Simulation summary

With r2SCAN, we obtain for Sc3PTe2 in C2/m, #12 an interband ε2 (0.5 eV) of 13, an interband ε2 (0.75 eV) of 15, an interband ε2 (1 eV) of 7.7, an interband ε2 (1.25 eV) of 9.9, an interband ε2 (1.5 eV) of 9.8 and an interband ε2 (2 eV) of 7.3. Measurements on YTaO4 (P2/c) find a = 5.295, b = 5.46, c = 5.108 Å (M' monoclinic, 300 K, P2/a setting, powder XRD, on the paper's own axes). Measurements on YTaO4 (M' monoclinic, P2/c) find a density of 7.55 g/cm³ (lightly doped phosphor). Calculations on M'-YTaO4 with r2SCAN yield a density of 7.506 g/cm³, a mean distance to the nearest neighbour of 1.979 Å, a lattice constant a of 5.121 Å, a lattice constant b of 5.466 Å, a lattice constant c of 5.311 Å and a β of the conventional cell of 96.45 °. With r²SCAN+rVV10 shifted to the HSE06 gap, we obtain for CsBeBr3 in C2/m, #12 a refractive index at long wavelengths of 1.75, an electronic permittivity of 3.06, a refractive index at 589 nm of 1.78, a birefringence at long wavelengths of 0.026, a birefringence at 589 nm of 0.028 and a Abbe number of 41. Calculations on Tl4Ta2Se11 in P-1, #2 with r²SCAN+rVV10 yield an energy above hull of 0.0 meV/atom, a cohesive energy of 3.84 eV/atom, a density of 7.11 g/cm³ and a formation energy with spin-orbit coupling of -0.527 eV/atom. Calculations on Mg2Pt6B in Fm-3m, #225 with HSE06 yield a bulk modulus of 203 GPa. Calculations on HfFeCd4 in F-43m (on the lattice of HfFeZn4) with HSE06 yield a theoretical band gap of 0.58 eV. With r2SCAN, we obtain for BaPdGaSn in R3m, #160 a wavelength (dip in reflectance) of 510 nm and a reflectance (dip in reflectance) of 35 %. With r²SCAN+rVV10, we obtain for K3UV2Se6 in C2/m, #12 an electron mass (at 17° from [10−1]) of 3.4 m_e, an electron mass (along b) of 6.9 m_e and an electron mass (at 9° from [101]) of 9.6 m_e. Calculations on KCuTiS3 in P2_1/m, #11 with r²SCAN shifted to the HSE06 gap yield a theoretical onset above band gap of 0.20 eV, an onset of direct absorption at 10 per μm of 2.00 eV, a direct absorption at 589 nm of 16 per μm and an efficiency of an ideal solar cell 0.5 μm thick by direct absorption of 24.1 %. With r²SCAN+U, we obtain for murdochite-type Ni6MnO8 (remark: without scattering by spins) a lattice thermal conductivity along a at 300 K by the Boltzmann equation in r2SCAN+U of 16.74 W/(m K), a lattice thermal conductivity along b at 300 K by the Boltzmann equation in r2SCAN+U of 16.74 W/(m K), a lattice thermal conductivity along c at 300 K by the Boltzmann equation in r2SCAN+U of 16.74 W/(m K), a lattice thermal conductivity in its best direction at 300 K by the Boltzmann equation in r2SCAN+U of 16.74 W/(m K) and a mean lattice thermal conductivity with one isotope of each element at 300 K by the Boltzmann equation in r2SCAN+U of 17.04 W/(m K). With MACE-MPA-0 (machine-learned potential), we obtain for BaGa2SnO6 in P4/mmm a lowest optical phonon at the zone centre (negative if imaginary) of -170.2 cm⁻¹. With r2SCAN, we obtain for Mg3Pd2Cu in Cmmm, #65 a mean Bader charge (Mg) of 1.57 e, a mean Bader charge (Pd) of -1.75 e and a mean Bader charge (Cu) of -1.23 e. Calculations on Cd3HgGe2Te8 in C2, #5 with r2SCAN yield a volume of 35.4 Å³ per atom. With r2SCAN, we obtain for a substitutional Nb impurity at the Ga site in melt-quenched amorphous O-In-Ga-Zn (14.3 at.% In, 14.3 at.% Ga and 14.3 at.% Zn, balance O) (site-averaged, EF at the VBM, referenced to bcc Nb and α-Ga) (remark: the same calculation in HSE06 failed its lab check; a learned potential made the glass) a formation energy (charge +2) of -5.19 eV. With r2SCAN, we obtain for MgRuPtSn in Pmmm a hydrostatic bulk modulus of 164 GPa. Calculations on Y2ZnNiO6 in R-3, #148 with r²SCAN+U yield a shear modulus of 56.9 GPa, a Young's modulus of 153 GPa, a Poisson ratio of 0.35, a density of 6.18 g/cm³, a hydrostatic bulk modulus of 169 GPa and a universal anisotropy index of 1.6. Calculations on Hg7S2Se3Te2 in R3m with Stillinger-Weber (force field) yield a bulk modulus of 51 GPa. Calculations on LaAu in Pnma, #62 with r2SCAN yield a bulk modulus of 72 GPa. With r²SCAN+rVV10 and r²SCAN, we obtain for NaSrAs in P-62m, #189 an electron Frohlich coupling of 0.704, an electron polaron binding of 16 meV, an electron polaron mass of 0.18 m_e, a hole Frohlich coupling of 1.26, a hole polaron binding of 29 meV and a hole polaron mass of 0.50 m_e. Calculations on CdB2O4 in Cccm (+1.6% uniaxial strain along [100]) with PBEsol yield an energy relative to the unstrained cell of 3.309 meV/atom and a uniaxial stress, positive in tension of 7.091 GPa. With r2SCAN, we obtain for Ca2MgPt2Sn3 in Cm, #8 a permittivity at 633 nm (ε1) of -0.76 and a permittivity at 633 nm (ε2) of 18. Calculations on RbMgSbBr6 in P312, #149 with PBEsol yield an elastic constant C33 of 11.47 GPa, an elastic constant C44 of 5.44 GPa, a Poisson's ratio (Hill average) of 0.328, a longitudinal speed of sound in a polycrystal of 2.324 km/s, a transverse speed of sound in a polycrystal of 1.176 km/s and an elastic Debye temperature of 118.5 K. With r2SCAN, we obtain for Mn3Ga2Al2 in C2/m, #12 an elastic constant (C11) of 179 GPa, an elastic constant (C12) of 77.0 GPa, an elastic constant (C13) of 39.0 GPa, an elastic constant (C22) of 166 GPa, an elastic constant (C23) of 53.4 GPa and an elastic constant (C33) of 207 GPa. Calculations on Ti2FeNi in Fm-3m, #225 with r2SCAN yield a mean Bader basin volume (Ti) of 10.0 Å³, a mean Bader basin volume (Fe) of 16.8 Å³ and a mean Bader basin volume (Ni) of 16.6 Å³. Calculations on BaIrGe2 in Cmcm with r2SCAN yield a field gradient Vzz (Ba) of 2.50 ×10²¹ V/m², a field gradient's asymmetry (Ba) of 0.93, a quadrupole coupling size (Ba) of 14.3 MHz and a highest NQR line (Ba) of 8.11 MHz. With r2SCAN, we obtain for NbIrSi in F-43m, #216 a mean electron mass of 0.23 electron masses. With r2SCAN, we obtain for the P interstitial in Y5ZrN6 in C2/m, #12 a change of the cell's net moment with one P atom added of 0.00 μB. With r2SCAN, we obtain for SrSc2S4 in Pnma, #62 (temperature: 600 K) a frequency below which heat is carried (50%) of 67 cm-1 and a frequency below which heat is carried (90%) of 188 cm-1. Calculations on In2SnTe4S in P1, #1 with HSE06 (remark: doubtful: it includes the strain energy of another functional's geometry) yield an energy of mixing from In2SnS5 and In2SnTe5 in the P1 structure of 17.19 meV/atom. Calculations on a substitutional Cr impurity at the Ga site in GaAlO3 in Pna2_1, #33 (Wyck. 4a, frac. coords. 0.18 0.15 0) with r²SCAN with HSE06 band edges yield a transition level above valence band (+3/+2) of 0.57 eV, a transition level below conduction band (+3/+2) of 4.72 eV, a transition level above valence band (+2/+1) of 1.15 eV, a transition level below conduction band (+2/+1) of 4.13 eV, a transition level above valence band (+1/0) of 2.60 eV and a transition level below conduction band (+1/0) of 2.69 eV. With EV93, we obtain for Cs2Sn2Br2Cl3I in Amm2, #38 a mean electron mass of 0.24 electron masses. Calculations on Cu2HgSnS2Se2 in C2, #5 with PBEsol yield a volume of 22.5 Å³ per atom.